Calculated properties

AlMg₂SbO₆ [#146]; r²SCAN; static relative permittivity 10.3
UBa₂Na₂O₂S₄ [#2], +4.5% isotropic strain within the (001) plane; GGA-PBEsol; static relative permittivity 12.9
PbCd₂Se₂S₂ [#42]; r²SCAN (remark: doubtful); static relative permittivity 11.3
barium zinc diphosphate [#2]; BLYP; static relative permittivity 10.0
C14H10MnN6Ni [C2/m]; r2SCAN+rVV10 and HSE06 (remark: has imaginary modes); static relative permittivity 3.6
MgPdO3 [R3c]; r²SCAN; static relative permittivity 14.5
BaLaAuS3 [Cmcm]; r2SCAN and r2SCAN+rVV10; static relative permittivity 18.7
ZnBa₂Si₂O₇ [#15]; HSEsol; static relative permittivity 9.0; vs measured: static permittivity 7 (polycrystal, microwave measurement)
Sr2ScAlSe5 [Cmc21]; r2SCAN and r2SCAN+rVV10; static relative permittivity 13.6
delafossite RhAgO₂ [#166]; r²SCAN; static relative permittivity 12.2
WOI₃ [#136]; r2SCAN+U+rVV10 and HSE06; static relative permittivity 20.9
InZnBiS₄ [#74]; r²SCAN; static relative permittivity 18.4
GaAlIn₂Se₆ [#1]; r²SCAN; static relative permittivity 10.2
PtSrH₄ [#71]; GGA-PBEsol; static relative permittivity 12.3
gallium sesquiselenide [#109]; r2SCAN and r2SCAN+rVV10; static relative permittivity 8.1
Na4GaI3Cl2 [Cm]; r²SCAN; static relative permittivity 11.6
Zn₃CaMgSe₅ [#44]; r²SCAN; static relative permittivity 8.7
MnWP₂O₈ [#11]; r2SCAN+U and HSE06; static relative permittivity 7.3
Sr₄OBr₆ [#186]; r2SCAN and r2SCAN+rVV10; static relative permittivity 8.1
rutile MnF2 [P42/mnm]; r2SCAN+U and HSE06; static relative permittivity 7.3
Ga₂ZnSeS₃ [#1]; r²SCAN; static relative permittivity 8.9
TiBaLi₂O₄ [#121], under uniaxial strain of +1.5% in the [001] direction; GGA-PBEsol; static relative permittivity 11.4
AlInCu₂Se₂S₂ [#5]; r²SCAN; static relative permittivity 10.2
Ca₆SeS₅ [#12]; r²SCAN; static relative permittivity 11.0